Within r2SCAN+rVV10, C16H14O6Zn (No. 4) is found to have a Zn 3d orbital occupancy per atom of 10, a Zn 3d-band center vs. VBM (occupied states) of -4.99 eV, a H 1s orbital occupancy per atom of 0.7, a H 1s-band center vs. VBM (occupied states) of -6.03 eV, a C 2p orbital occupancy per atom of 2.7 and a C 2p-band center vs. VBM (occupied states) of -5.08 eV.
MnGa (I4/mmm) was studied in r2SCAN + spin-orbit coupling, where its anisotropy constant K equals -1.12 MJ/m³ and its MAE equals -0.22 meV per magnetic atom. In the lab, MnGa (L1_0, P4/mmm) shows a magnetic anisotropy constant of 2.17 MJ/m³ (perpendicular anisotropy, highest reported value).
Within rVV10, Li2PtO3 (lithium platinate) (No. 12) (uniaxial strain ε = +0.75% along [100]) is found to have a calculated smallest direct gap of 2.036 eV. In the lab, unstrained Li2PtO3 (C2/m) shows a band gap of 2.3 eV (UV-visible reflectance).
Within r2SCAN, Ca2Rh2Al (C2/c) is found to have an elastic constant C11 of 129 GPa, an elastic constant C12 of 55.7 GPa, an elastic constant C13 of 70.7 GPa, an elastic constant C22 of 104 GPa, an elastic constant C23 of 50.7 GPa and an elastic constant C33 of 131 GPa.
ordered Ta5Si0.5Ge0.5 (No. 12) was studied in r2SCAN, where its transverse sound velocity vt of the polycrystalline aggregate equals 2.067 km/s and its Debye temperature ΘD from the average sound velocity equals 267.5 K.
Sr2Zn4InAl3 (No. 21) was studied in r2SCAN, where its average DOS within approximately ±0.4 eV of the Fermi level equals 0.355 states/eV per atom.
Within r2SCAN+D3(BJ), CuAlTe2 (copper aluminum ditelluride) (No. 6) (at 0.5 GPa) is found to have a lowest zone-centre optic mode frequency (negative when imaginary) of 19.72 cm-1.
Within r2SCAN+U, Ni2SiO5 (No. 6) is found to have a net magnetization of 0.1 μB per atom.
Within r2SCAN, Mn5Co (No. 65) is found to have an upper limit of the phonon spectrum of 260 cm-1, a centroid of the phonon DOS of 176 cm-1, a Debye temperature θD from the average phonon frequency of 338 K, a largest phonon DOS gap of 0 cm-1, a zero-point energy of 32.8 meV atom⁻¹ and a constant-volume specific heat capacity at 298 K of 0.421 kJ/(kg K).
Within r2SCAN, NiAs-type titanium monosulfide (for T = 600 K) (remark: metallic, and in good metals electrons carry most of the heat; by r2SCAN, their part is 14 W/(m K) at 300 K; the lattice part leaves out scattering by electrons, so may be too high) is found to have a κph of 12 W/mK, a κL (isotopically pure) of 12 W/mK, a lattice thermal conductivity κL for 100 nm grains of 8.3 W/mK, a lattice thermal diffusivity (D_lat) of 4.3 mm²/s, a constant-volume volumetric heat capacity ρc_v of 2.70 MJ/(m³ K) and a heat-capacity-weighted relative anharmonic linewidth (% of phonon frequency) of 1.4.
Within r2SCAN+rVV10, PdH2Br6 (No. 15) is found to have an electron effective mass of 1.20 m_0.
Gd2Mg2O5 (No. 2) was studied in r2SCAN (remark: the magnetic order is undecided), where its maximum atomic magnetic moment μ_max equals 6.86 μ_B, its magnetic polarization J equals 0.00 T and its energy of the lowest non-ferromagnetic order relative to the ferromagnetic state equals -4 meV per magnetic atom.
NbAs (I41md) (species: O2) was studied in r2SCAN, where its energy liberated on incorporation of O2 equals 7.03 eV per molecule and its first-step O2 uptake by mass equals 11.5 %.
CsK2Sc(PO4)2 (No. 164) was studied in r2SCAN, where its ⟨V_Bader⟩(Cs) equals 31.6 Å³, its ⟨V_Bader⟩(K) equals 18.1 Å³, its ⟨V_Bader⟩(Sc) equals 8.3 Å³, its ⟨V_Bader⟩(P) equals 2.7 Å³ and its ⟨V_Bader⟩(O) equals 15.6 Å³.
Within HSE06, Li2BaGeTe4 (No. 121) is found to have a HSE06 BTE lattice thermal conductivity κL in the best-conducting direction at 300 K of 1.69 W/mK.
Within optB88-vdW, B1 tantalum carbide is found to have an average DOS within approximately ±0.2 eV of the Fermi level of 0.321 states/eV per atom and an average vF of 9.340 10⁵ m/s.